Computed values

Task: estimate the DFT (r2SCAN) result for CdBeS2 (Pmc21, No. 26) (at 300 K).
Answer: single-grain lattice thermal conductivity κl (a axis, 100 nm grain) 7.7 W/m-K, phonon thermal conductivity in the b direction inside one 100 nm grain 3.3 W/m-K and phonon thermal conductivity in the c direction inside one 100 nm grain 3.3 W/m-K

Task: estimate the BEEF-vdW result for phosphorus trifluoride (Ama2, No. 40).
Answer: minimum optical phonon frequency ω_min at the Γ point (imaginary modes negative) 41.55 cm^-1

Task: estimate the DFT (r2SCAN) result for YSiF7 (P21, No. 4).
Answer: specific heat at constant volume at 298 K 0.686 J/g·K

Task: estimate the DFT (LDA) result for bcc barium (+1.5% biaxial strain in the (001) plane).
Answer: density of states within about 0.2 eV of the Fermi energy 1.260 states/eV per atom, Fermi velocity averaged over the Fermi surface 3.982 10⁵ m/s, ΔE vs. the undeformed cell 1.056 meV/atom and average in-plane stress (tensile positive) 0.194 GPa

Task: estimate the DFT (r2SCAN) result for a (1 0 0)-oriented surface of Pt2PdB (Cmcm, No. 63) (8.4 Å film).
Answer: surface energy σ 1.75 J/m2

Task: estimate the DFT (r2SCAN) result for MgAgZn (Cmcm, No. 63).
Answer: enthalpy of formation -0.12 eV per atom

Q: What does HSE06 + SOC give for electrons in CuCd2GaSe4 (I-42m)?
A: The thermopower S with 1e+18 carriers/cm³ at 900 K is -366 μV K⁻¹, the thermopower S with 1e+19 carriers/cm³ at 900 K is -183 μV K⁻¹ and the thermopower S with 1e+20 carriers/cm³ at 900 K is -63 μV K⁻¹.

Task: estimate the DFT (r2SCAN) result for dolomite (CaMgC2O6) (+1.5% uniaxial strain along [0001]).
Answer: minimum optical phonon frequency ω_min at the Γ point (imaginary modes negative) 150.4 cm^-1, mean phonon thermal conductivity κph at a temperature of 300 K 7.410 W/m-K, lattice thermal conductivity κ⊥ (normal to c) at room temperature 7.861 W/m-K, lattice thermal conductivity parallel to c (300 K) 6.509 W/m-K and average lattice thermal conductivity of the isotopically pure crystal at room temperature 7.460 W/m-K
In experiments on CaMgC2O6 (R-3), the thermal conductivity is 5.1 W/(m K) (polycrystal, 308 K, measured on a machined disk). In experiments on unstrained CaMgC2O6 (dolomite, R-3), the thermal conductivity is 4.7 W/(m K) (single crystal, in the basal plane, 298 K) and the thermal conductivity is 4.3 W/(m K) (single crystal, along c, 298 K).